First-principles data

scheelite strontium tungsten oxide in #88 | DFT (r2SCAN) | mean linear thermal expansion at 300 K 11.8 ppm/K | mean linear thermal expansion from 300 to 1000 K 12.8 ppm/K | fully quasi harmonic thermal expansion at 300 K 12.5 ppm/K | mean Gruneisen parameter at 300 K 1.17 | thermal pressure at 300 K 2.5 MPa/K | zero point swelling 0.65 % of volume; vs expt.: linear thermal expansion coefficient = 5.86 10⁻⁶/K (in the basal plane, 303 K, quoted from Deshpande and Suryanarayana)
M-type GdTaO4 in C2/c | DFT (r2SCAN) | mean linear thermal expansion at 300 K 8.3 ppm/K | mean linear thermal expansion from 300 to 1000 K 9.4 ppm/K | fully quasi harmonic thermal expansion at 300 K 9.0 ppm/K | mean Gruneisen parameter at 300 K 1.52 | thermal pressure at 300 K 3.8 MPa/K | zero point swelling 0.59 % of volume
α-WB in I41/amd | DFT (r2SCAN) | mean linear thermal expansion at 300 K 5.4 ppm/K | mean linear thermal expansion from 300 to 1000 K 6.5 ppm/K | fully quasi harmonic thermal expansion at 300 K 5.5 ppm/K | mean Gruneisen parameter at 300 K 1.89 | thermal pressure at 300 K 5.7 MPa/K | zero point swelling 0.52 % of volume; vs expt.: linear thermal expansion coefficient = 6.9 10⁻⁶/K (ceramic)
cubic ordered Ga0.875Al0.125As in #216 | DFT (r2SCAN) | mean linear thermal expansion at 300 K 6.3 ppm/K | mean linear thermal expansion from 300 to 1000 K 6.8 ppm/K | fully quasi harmonic thermal expansion at 300 K 6.4 ppm/K | mean Gruneisen parameter at 300 K 0.81 | thermal pressure at 300 K 1.4 MPa/K | zero point swelling 0.38 % of volume
cubic ordered GaSb0.125As0.875 in #216 | DFT (r2SCAN) | mean linear thermal expansion at 300 K 6.7 ppm/K | mean linear thermal expansion from 300 to 1000 K 7.2 ppm/K | fully quasi harmonic thermal expansion at 300 K 6.9 ppm/K | mean Gruneisen parameter at 300 K 0.84 | thermal pressure at 300 K 1.4 MPa/K | zero point swelling 0.37 % of volume
CrB-type niobium monoboride | DFT (r2SCAN) | mean linear thermal expansion at 300 K 5.0 ppm/K | mean linear thermal expansion from 300 to 1000 K 6.2 ppm/K | fully quasi harmonic thermal expansion at 300 K 5.1 ppm/K | mean Gruneisen parameter at 300 K 1.50 | thermal pressure at 300 K 4.0 MPa/K | zero point swelling 0.57 % of volume; vs expt.: linear thermal expansion coefficient = 12.9 10⁻⁶/K (δ, CrB type)
cubic La5Ru3Al2 in #199 | DFT (r2SCAN) | mean linear thermal expansion at 300 K 12.0 ppm/K | mean linear thermal expansion from 300 to 1000 K 12.3 ppm/K | fully quasi harmonic thermal expansion at 300 K 12.9 ppm/K | mean Gruneisen parameter at 300 K 1.57 | thermal pressure at 300 K 2.6 MPa/K | zero point swelling 0.29 % of volume
orthorhombic CaZn in #63 | DFT (r2SCAN) | mean linear thermal expansion at 300 K 20.0 ppm/K | fully quasi harmonic thermal expansion at 300 K 23.0 ppm/K | electrons part of thermal expansion 0.1 ppm/K | mean Gruneisen parameter at 300 K 1.31 | thermal pressure at 300 K 2.0 MPa/K | zero point swelling 0.58 % of volume